[r2SCAN] monoclinic KTlTiO3 [C2/c]: hole mass 6° off the c-axis = 0.55 m0, hole effective mass at 6° from the normal to the bc plane = 2.7 m0, mh* (∥ b) = 17 m0
[r2SCAN] tetragonal BaPt4Sn4 [P42/n]: average Bader charge of Ba = 1.43 e, average Bader charge of Pt = -1.13 e, average Bader charge of Sn = 0.77 e
[r2SCAN] MnN [Pmmn]: G-modulus = 31.5 GPa, modulus of elasticity in tension = 85.2 GPa, Poisson ratio (ν) = 0.35, D_calc = 4.91 g cm⁻³, bulk modulus B = 88.2 GPa, AU = 1.8 [expt.: MnN (I4/mmm): bulk modulus 173 GPa (powder, X-ray diffraction in a diamond anvil cell)]
[PBEsol] triclinic KCaI2Br [P1], +2% isotropic strain within the (001) plane (remark: without LO-TO splitting): top zone-centre optical mode = 193 cm⁻¹
[HSE06+D3(BJ)] triclinic C18H12N4 [P-1], at 2 GPa: computed E_gap = 1.97 eV
[r2SCAN] orthorhombic LaRhIn2 [Cmcm]: compression modulus = 81 GPa
[r2SCAN] tetragonal CrPd14Ga [P4/mmm]: total magnetic moment per atom = 0.18 μB/atom
[PBEsol] orthorhombic Rb2Pt3S4 [Fmmm], -2% isotropic strain within the (001) plane: a = 6.254 Å, b = 10.63 Å, unit cell dimension c = 13.12 Å, D_calc = 6.737 g cm⁻³, mean distance to the closest neighbouring atom = 2.606 Å, shortest bond length from Rb to its first coordination sphere = 3.551 Å [expt.: Rb2Pt3S4 (Fmmm): a = 6.39, b = 10.84, c = 13.3 Å (diffraction, on the paper's own axes)]